Simulation summary

1. SrIn2As2 (space group P63/mmc): r2SCAN incompressibility 50 GPa
2. Cr2O3 (space group R-3c): r²SCAN+D3 C33 362 GPa, C44 159 GPa, C66 107 GPa; vs experiment: C33 = 362 GPa (eskolaite, 298 K), C44 = 159 GPa (single crystal)